Calculated properties

At the r2SCAN level, B₂BiKO₆ (space group R-3) shows a theoretical band gap of 2.09 eV.
At the HSE06 level, La3LuSc2O9 (space group P3m1) (-3% biaxial strain in the (0001) plane, other dimensions held) shows a theoretical band gap of 4.51 eV.
According to DD-r2SCANH, MgZn4S3Se2 (space group I-4m2) (on the lattice of CdZn4S3Se2) has a theoretical band gap of 3.57 eV.
In the lab, NiAl2O4 (spinel, Fd-3m) shows an optical gap of 3.34 eV (ceramic, 298 K, UV-Vis absorption). At the HSE06 level, NiAl2O4 (space group Cm) shows a theoretical band gap of 4.21 eV.
At the HSE06 level, the (001) surface of BaCu2HfSe4 (space group I222) (12.7 Å film) shows a theoretical band gap of 2.64 eV.
At the HSE06+D3 level, mercurous azide (HgN₃) (space group P2₁/c) shows a theoretical band gap of 3.45 eV.
As measured, Al2S3 (wurtzite) has a band gap of 4.1 eV (298 K). According to HSE06, aluminum sulfide (Al₂S₃) (space group Imm2) has a theoretical band gap of 3.05 eV.
According to LC-ωPBE, Li₂SSe₂Si (space group Imm2) (in the Li₂GeSSe₂ lattice) has a theoretical band gap of 6.27 eV.
According to r2SCAN, In₆Ni₄Y (space group I-42m) has a theoretical band gap of 0.00 eV.
Measurements on LaScO3 (Pnma) find a band gap of 6.0 eV (onset of optical conductivity). According to G0W0 with spin-orbit coupling, orthorhombic lanthanum scandate (space group Pnma) has a theoretical band gap of 6.97 eV.
At the r2SCAN+rVV10 level, As₂Ca₂Sr₃Te₂ (space group R-3m) shows a theoretical band gap of 1.93 eV.
In the lab, AgCrSe2 (R3m) shows a band gap of 0.5 eV (ordered layered phase, single crystal, optical conductivity from reflectivity). According to HSE06, silver chromium diselenide (AgCrSe₂) (space group R3m) has a theoretical band gap of 1.25 eV.